DFT results

| Compound | Symmetry | Case | experiment | Theory | Remark | Result |
|---|---|---|---|---|---|---|
| KMn2SbSe | I4mm, No. 107 | - | - | r²SCAN | - | average volume per atom 26.8 Å³ per atom |
| TiAl3-type InPd3 | - | - | a = 4.1, c = 7.476 Å | PBEsol | - | ρ 11.52 g/cm3; mean nearest-neighbour distance 2.773 Å; a-axis length 4.083 Å; c lattice constant 7.506 Å; average nearest-neighbor distance at the 12-coordinate In site 2.811 Å |
| InCu2Sb | P-6m2 | - | - | PET-OMat-S (machine-learned potential) | - | formation energy 0.00 eV atom⁻¹ |
| Hf5GaSb2 | I4/mcm | - | - | PBE | - | ρ 12.00 g/cm3; E_hull (compound itself excluded from the hull) -64 meV per atom; crystal binding energy relative to isolated atoms 5.53 eV atom⁻¹; density of states at the Fermi level 0.51 per eV per atom |
| ScCu2Si2 | I4/mmm, No. 139 | - | - | r²SCAN | doubtful: it includes the strain energy of another functional's geometry | formation energy -0.53 eV atom⁻¹ |
| Mn3Co4Sn | P4/mmm, No. 123 | - | - | PBE | - | formation energy -0.03 eV atom⁻¹ |
| K2Sr2CuO2(CO3)2 | Cmce | - | - | r²SCAN | - | ρ 3.87 g/cm3; E_hull (compound itself excluded from the hull) -5 meV per atom; crystal binding energy relative to isolated atoms 5.25 eV atom⁻¹ |
| SrSc2NbO6 | Pmc21, No. 26 | - | - | MACE-MPA-0 (machine-learned potential) | - | average volume per atom 12.3 Å³ per atom |
| orthorhombic tridymite (silica) | C2221, No. 20 | (110)-oriented surface, slab thickness = 13.2 Å | SiO2 (amorphous): surface electron affinity 0.9 eV (298 K) | PBE+D3(BJ) | - | surface electron affinity 4.93 eV |
| zinc-blende boron phosphide | F-43m, No. 216 | - | band gap 2.1 eV | r²SCAN | - | calculated bandgap energy 1.42 eV |
| Pt3Ge | I4/mcm, No. 140 | - | - | r²SCAN | - | flat-surface absorptance averaged over the solar spectrum 42 %; plasmonic figure of merit −ε′/ε″ at 800 nm 0.00; R(800 nm) 60 %; T_vis (daylight, 10 nm thick film) 15 %; reflectance contrast between polarisations at 800 nm 5 points; ratio of the second-largest to the largest principal plasma energy 1 |
| Mo | Im-3m | +1.5% shear strain between [001] and [110] | unstrained Mo (bcc, Im-3m): resistivity 5 μΩ cm (298 K) | PBEsol | - | electron-phonon resistivity at 300 K 5.3 uOhm cm |